DFT-r2SCAN run on SrPt2O4 (I41/a) (remark: metallic, and in good metals electrons carry most of the heat) finished: bulk over shear modulus = 3.20, longitudinal sound speed = 4.03 km/s, transverse sound speed = 1.89 km/s, mean sound speed = 2.13 km/s, Debye temperature = 267 K, minimum lattice thermal conductivity = 0.77 W/(m K)
DFT-r2SCAN run on Ba2MgIn3Ge4 (P-4m2) (remark: metallic, and in good metals electrons carry most of the heat) finished: bulk over shear modulus = 2.66, longitudinal sound speed = 3.51 km/s, transverse sound speed = 1.75 km/s, mean sound speed = 1.97 km/s, Debye temperature = 196 K, minimum lattice thermal conductivity = 0.44 W/(m K)
DFT-r2SCAN run on benavidesite (Pb4MnSb6S14) finished: bulk over shear modulus = 2.13, longitudinal sound speed = 2.92 km/s, transverse sound speed = 1.57 km/s, mean sound speed = 1.75 km/s, Debye temperature = 178 K, minimum lattice thermal conductivity = 0.39 W/(m K)
DFT-r2SCAN run on Mn2CoGaN (C2/m) (remark: metallic, and in good metals electrons carry most of the heat) finished: bulk over shear modulus = 1.79, longitudinal sound speed = 5.77 km/s, transverse sound speed = 3.27 km/s, mean sound speed = 3.63 km/s, Debye temperature = 475 K, minimum lattice thermal conductivity = 1.3 W/(m K)
DFT-r2SCAN run on VFe2Pt9 (P4/mmm) (remark: metallic, and in good metals electrons carry most of the heat) finished: bulk over shear modulus = 2.47, longitudinal sound speed = 4.64 km/s, transverse sound speed = 2.38 km/s, mean sound speed = 2.66 km/s, Debye temperature = 324 K, minimum lattice thermal conductivity = 0.87 W/(m K)
DFT-r2SCAN run on Pd3Cu2Ag2 (C2/m) (remark: metallic, and in good metals electrons carry most of the heat) finished: bulk over shear modulus = 3.55, longitudinal sound speed = 4.38 km/s, transverse sound speed = 1.98 km/s, mean sound speed = 2.23 km/s, Debye temperature = 272 K, minimum lattice thermal conductivity = 0.78 W/(m K)
DFT-r2SCAN run on Y4IrAl (F-43m) (remark: metallic, and in good metals electrons carry most of the heat) finished: bulk over shear modulus = 2.22, longitudinal sound speed = 4.25 km/s, transverse sound speed = 2.26 km/s, mean sound speed = 2.52 km/s, Debye temperature = 254 K, minimum lattice thermal conductivity = 0.56 W/(m K)
DFT-r2SCAN run on BaY2TiN4 (Cmcm) finished: bulk over shear modulus = 1.82, longitudinal sound speed = 6.46 km/s, transverse sound speed = 3.63 km/s, mean sound speed = 4.04 km/s, Debye temperature = 478 K, minimum lattice thermal conductivity = 1.2 W/(m K)
r2SCAN+rVV10 run on GeTe (Pnma) finished: bulk over shear modulus = 1.81, longitudinal sound speed = 2.74 km/s, transverse sound speed = 1.55 km/s, mean sound speed = 1.72 km/s, Debye temperature = 168 K, minimum lattice thermal conductivity = 0.35 W/(m K); vs experiment: GeTe (R3m): longitudinal speed of sound = 3437 m/s, mean speed of sound = 2.19 km/s (polycrystal, 295 K, ultrasonic pulse-echo); GeTe (rhombohedral, R3m): transverse speed of sound = 1.959 km/s (ceramic, 300 K, ultrasonic flaw detector); GeTe (trigonal, distorted NaCl, R3m): Debye temperature = 205 K (calorimetric, three-dimensional Debye fit, 50 K to room temperature)
DFT-r2SCAN run on Mg2Pt3Ge (R-3m) (remark: metallic, and in good metals electrons carry most of the heat) finished: bulk over shear modulus = 2.42, longitudinal sound speed = 4.56 km/s, transverse sound speed = 2.35 km/s, mean sound speed = 2.63 km/s, Debye temperature = 307 K, minimum lattice thermal conductivity = 0.79 W/(m K)
DFT-r2SCAN run on LaRh4O8 (R-3m) (remark: metallic, and in good metals electrons carry most of the heat) finished: bulk over shear modulus = 2.04, longitudinal sound speed = 5.57 km/s, transverse sound speed = 3.03 km/s, mean sound speed = 3.38 km/s, Debye temperature = 421 K, minimum lattice thermal conductivity = 1.1 W/(m K)
DFT-r2SCAN run on Sr5In2 (Ibam) (remark: metallic, and in good metals electrons carry most of the heat) finished: bulk over shear modulus = 1.48, longitudinal sound speed = 3.21 km/s, transverse sound speed = 1.91 km/s, mean sound speed = 2.12 km/s, Debye temperature = 184 K, minimum lattice thermal conductivity = 0.33 W/(m K)
DFT-r2SCAN run on SrLaGa2 (P21/m) (remark: metallic, and in good metals electrons carry most of the heat) finished: bulk over shear modulus = 1.61, longitudinal sound speed = 3.75 km/s, transverse sound speed = 2.19 km/s, mean sound speed = 2.43 km/s, Debye temperature = 233 K, minimum lattice thermal conductivity = 0.47 W/(m K)
DFT-r2SCAN run on Y2Mg3Ag4 (P-3m1) (remark: metallic, and in good metals electrons carry most of the heat) finished: bulk over shear modulus = 4.34, longitudinal sound speed = 3.78 km/s, transverse sound speed = 1.59 km/s, mean sound speed = 1.80 km/s, Debye temperature = 193 K, minimum lattice thermal conductivity = 0.50 W/(m K)
r2SCAN+rVV10 run on TiO(IO3)2 (Cmc2_1) finished: bulk over shear modulus = 0.97, longitudinal sound speed = 4.56 km/s, transverse sound speed = 3.00 km/s, mean sound speed = 3.29 km/s, Debye temperature = 399 K, minimum lattice thermal conductivity = 0.98 W/(m K)
DFT-r2SCAN run on Y2ScGa9 (P4/mmm) (remark: metallic, and in good metals electrons carry most of the heat) finished: bulk over shear modulus = 1.86, longitudinal sound speed = 4.49 km/s, transverse sound speed = 2.52 km/s, mean sound speed = 2.80 km/s, Debye temperature = 316 K, minimum lattice thermal conductivity = 0.76 W/(m K)
DFT-r2SCAN run on La3RhAg2In3 (P-62m) (remark: metallic, and in good metals electrons carry most of the heat) finished: bulk over shear modulus = 3.04, longitudinal sound speed = 3.49 km/s, transverse sound speed = 1.67 km/s, mean sound speed = 1.88 km/s, Debye temperature = 191 K, minimum lattice thermal conductivity = 0.44 W/(m K)
DFT-r2SCAN run on Ti2MoGe2 (P4/mbm) (remark: metallic, and in good metals electrons carry most of the heat) finished: bulk over shear modulus = 1.94, longitudinal sound speed = 6.29 km/s, transverse sound speed = 3.48 km/s, mean sound speed = 3.87 km/s, Debye temperature = 462 K, minimum lattice thermal conductivity = 1.2 W/(m K)
DFT-r2SCAN run on LaIrPd (Imma) (remark: metallic, and in good metals electrons carry most of the heat) finished: bulk over shear modulus = 3.29, longitudinal sound speed = 4.10 km/s, transverse sound speed = 1.91 km/s, mean sound speed = 2.15 km/s, Debye temperature = 238 K, minimum lattice thermal conductivity = 0.61 W/(m K)
DFT-r2SCAN run on LaRh2GaP (P4/nmm) (remark: metallic, and in good metals electrons carry most of the heat) finished: bulk over shear modulus = 3.06, longitudinal sound speed = 5.03 km/s, transverse sound speed = 2.40 km/s, mean sound speed = 2.70 km/s, Debye temperature = 309 K, minimum lattice thermal conductivity = 0.81 W/(m K)
r2SCAN+rVV10 run on Na2Cu(C5O5)2·6H2O (P-1) finished: bulk over shear modulus = 2.52, longitudinal sound speed = 4.76 km/s, transverse sound speed = 2.43 km/s, mean sound speed = 2.72 km/s, Debye temperature = 379 K, minimum lattice thermal conductivity = 1.2 W/(m K)
DFT-r2SCAN run on Fe2RhPt6 (C2/m) (remark: metallic, and in good metals electrons carry most of the heat) finished: bulk over shear modulus = 2.74, longitudinal sound speed = 4.54 km/s, transverse sound speed = 2.25 km/s, mean sound speed = 2.52 km/s, Debye temperature = 307 K, minimum lattice thermal conductivity = 0.84 W/(m K)
DFT-r2SCAN run on SrCaBiF2 (I4mm) (remark: metallic, and in good metals electrons carry most of the heat) finished: bulk over shear modulus = 2.06, longitudinal sound speed = 3.84 km/s, transverse sound speed = 2.08 km/s, mean sound speed = 2.32 km/s, Debye temperature = 247 K, minimum lattice thermal conductivity = 0.57 W/(m K)
DFT-r2SCAN run on Bi2SF4 (P4_2/mnm) finished: bulk over shear modulus = 2.36, longitudinal sound speed = 4.48 km/s, transverse sound speed = 2.33 km/s, mean sound speed = 2.60 km/s, Debye temperature = 316 K, minimum lattice thermal conductivity = 0.84 W/(m K)